LaRuPN (P4/nmm)
functional: r²SCAN
E_above_hull: 0.0 meV per atom
cohesive energy (E_coh): 5.95 eV per atom
DOS(EF): 0.30 per eV per atom
γ_bare: 2.84 mJ/(mol K²)
density ρ: 7.43 g/cm3

Ca12Cu6In (Im-3, cubic)
functional: r²SCAN
E_above_hull: 43 meV per atom
cohesive energy (E_coh): 2.78 eV per atom
DOS(EF): 0.76 per eV per atom
γ_bare: 34.2 mJ/(mol K²)
density ρ: 2.99 g/cm3

CsCuAuS2 (Cmme)
functional: r2SCAN+rVV10
E_above_hull: 31 meV per atom
cohesive energy (E_coh): 3.61 eV per atom
DOS(EF): 0.35 per eV per atom
γ_bare: 4.10 mJ/(mol K²)
density ρ: 6.13 g/cm3
E_form (SOC): -0.636 eV per atom

amorphous In2O3-SnO2-Al2O3 (37.4 mol% SnO2 and 8.9 mol% Al2O3, balance In2O3)
functional: r2SCAN+rVV10
remark: a learned potential made the glass
vibrational entropy (300 K): 2.49 k_B per atom
phonon zero-point energy: 65.6 meV per atom

Ca3Ta3MoN8 (R-3m, rhombohedral)
functional: r²SCAN
E_above_hull: 91 meV per atom
cohesive energy (E_coh): 6.17 eV per atom
DOS(EF): 0.24 per eV per atom
γ_bare: 8.5 mJ/(mol K²)
density ρ: 7.69 g/cm3
E_form (SOC): -1.231 eV per atom

B2 ZrCo
functional: PBEsol+DMFT
remark: not the ground state
Sommerfeld constant: 9.706 mJ/(mol K²)

Tl3MnSn2Se6 (C2/m)
functional: r2SCAN+rVV10
E_above_hull: 16 meV per atom
cohesive energy (E_coh): 3.35 eV per atom
DOS(EF): 0.24 per eV per atom
γ_bare: 6.7 mJ/(mol K²)
density ρ: 7.31 g/cm3
E_form (SOC): -0.511 eV per atom

K3Li2F6 (Fmmm, orthorhombic)
functional: r²SCAN
E_above_hull: 34 meV per atom
cohesive energy (E_coh): 3.74 eV per atom
DOS(EF): 0.30 per eV per atom
γ_bare: 7.8 mJ/(mol K²)
density ρ: 2.58 g/cm3

ScWN3 (P21/m)
functional: r²SCAN
phonon contribution to the entropy (T = 50 K): 5.0 J/(mol K)
phonon contribution to the entropy (T = 100 K): 20.0 J/(mol K)
phonon contribution to the entropy (T = 200 K): 55.5 J/(mol K)
phonon contribution to the entropy (T = 298 K): 87.5 J/(mol K)
phonon contribution to the entropy (T = 600 K): 159.0 J/(mol K)
phonon contribution to the entropy (T = 1000 K): 218.5 J/(mol K)

MgTi2Ni2 (P4/mbm, tetragonal)
functional: r²SCAN
E_above_hull: 21 meV per atom
cohesive energy (E_coh): 4.38 eV per atom
DOS(EF): 0.59 per eV per atom
γ_bare: 7.00 mJ/(mol K²)
density ρ: 5.41 g/cm3

LaMg2Ag4 (I4/mmm, tetragonal)
functional: r²SCAN
E_above_hull: 0.0 meV per atom
cohesive energy (E_coh): 2.96 eV per atom
DOS(EF): 0.55 per eV per atom
γ_bare: 9.03 mJ/(mol K²)
density ρ: 7.05 g/cm3

VCrB (Pnma, orthorhombic)
functional: r²SCAN
E_above_hull: 117 meV per atom
cohesive energy (E_coh): 5.28 eV per atom
DOS(EF): 0.42 per eV per atom
γ_bare: 2.97 mJ/(mol K²)
density ρ: 6.39 g/cm3

Bi2Se3 (P2_1/m, monoclinic)
functional: r2SCAN+rVV10
Cv(50 K): 67.5 J/(mol K)
Cv(100 K): 103.0 J/(mol K)
Cv(200 K): 118.5 J/(mol K)
Cv(298 K): 122.0 J/(mol K)
Cv(600 K): 124.0 J/(mol K)
Cv(1000 K): 124.5 J/(mol K)
measured: Bi2Se3 (R-3m): heat capacity = 124.3 J/(mol K) (298 K)

CuO (I4/m, tetragonal)
functional: r²SCAN
phonon contribution to the entropy (T = 50 K): 2.6 J/(mol K)
phonon contribution to the entropy (T = 100 K): 10.6 J/(mol K)
phonon contribution to the entropy (T = 200 K): 27.6 J/(mol K)
phonon contribution to the entropy (T = 298 K): 42.2 J/(mol K)
phonon contribution to the entropy (T = 600 K): 73.0 J/(mol K)
phonon contribution to the entropy (T = 1000 K): 97.6 J/(mol K)
measured: CuO (C2/c): standard entropy = 42.63 J/(mol K)

Mg3RhAg (Cmcm)
functional: r²SCAN
E_above_hull: 36 meV per atom
cohesive energy (E_coh): 2.99 eV per atom
DOS(EF): 0.37 per eV per atom
γ_bare: 4.35 mJ/(mol K²)
density ρ: 5.48 g/cm3

RbRuS2 (C2/c, monoclinic)
functional: PBEsol+DMFT
Sommerfeld constant: 6.432 mJ/(mol K²)

BaZnF4 (Cmc2_1, orthorhombic)
functional: r2SCAN+rVV10, harmonic
r2SCAN ratio of the top to the bottom of the first phonon gap (1 if gapless): 1.02
zero-point energy (r2SCAN): 41.2 meV per atom
vibrational contribution to the entropy at 298 K using the r²SCAN functional: 174.6 J/(mol K)

Pd7SbAs2 (I4/mmm, tetragonal)
functional: r²SCAN
E_above_hull: 20 meV per atom
cohesive energy (E_coh): 4.08 eV per atom
DOS(EF): 0.51 per eV per atom
γ_bare: 12.1 mJ/(mol K²)
density ρ: 10.19 g/cm3
E_form (SOC): -0.378 eV per atom

CaPt2AlSi (P4/nmm, tetragonal)
functional: r²SCAN
E_above_hull: 1 meV per atom
cohesive energy (E_coh): 5.43 eV per atom
DOS(EF): 0.53 per eV per atom
γ_bare: 6.20 mJ/(mol K²)
density ρ: 9.00 g/cm3
E_form (SOC): -1.070 eV per atom

NbSe2 (R-3m, rhombohedral)
functional: PBEsol+DMFT
Sommerfeld constant: 5.199 mJ/(mol K²)
measured: NbSe2 (P63/mmc): Sommerfeld coefficient = 19.08 mJ/(mol K²) (from 0.6 to 10 K, by relaxation calorimetry, on a single crystal)

Ta3MoC4 (Pm-3m, cubic)
functional: PBEsol+DMFT
Sommerfeld constant: 8.536 mJ/(mol K²)

Li3CuAgO4 (Cm, monoclinic)
functional: PBEsol+DMFT
Sommerfeld constant: 70.803 mJ/(mol K²)

L12 Ni3Ge (Pm-3m)
functional: PBEsol+DMFT
Sommerfeld constant: 7.784 mJ/(mol K²)

MoRh2Zn (P4/mmm)
functional: PBEsol+DMFT
Sommerfeld constant: 6.364 mJ/(mol K²)